{"formula": "tetragonal K3PtH5", "sg": "P4/mbm", "xc": "r²SCAN shifted to the HSE06 gap", "refractive index at long wavelengths": 1.78, "electronic permittivity": 3.16, "refractive index at 589 nm": 1.83, "birefringence at long wavelengths": 0.016, "birefringence at 589 nm": 0.008, "Abbe number": 20}
{"formula": "beta-Si3N4", "sg": "P63/m", "case": "at 300 K", "xc": "r2SCAN meta-GGA", "lattice thermal conductivity (a) [W/(m K)]": 140, "lattice thermal conductivity (b) [W/(m K)]": 140, "lattice thermal conductivity (c) [W/(m K)]": 330, "experiment": "thermal conductivity = 69 W/(m K) (in the basal plane, 300 K), thermal conductivity = 180 W/(m K) (along c, 300 K)"}
{"formula": "monoclinic IrSbAs", "sg": "P21/c", "xc": "HSE06 with spin–orbit coupling", "undoped Seebeck coefficient with scattering by density of states (600 K) [μV/K]": 188, "undoped Seebeck coefficient with scattering by density of states (900 K) [μV/K]": 285}
{"formula": "cubic KNp4O12", "sg": "Im-3m", "xc": "r2SCAN meta-GGA", "energy above hull [meV/atom]": 67, "cohesive energy [eV/atom]": 6.03, "density [g/cm³]": 6.87, "formation energy with spin-orbit coupling [eV/atom]": -3.015}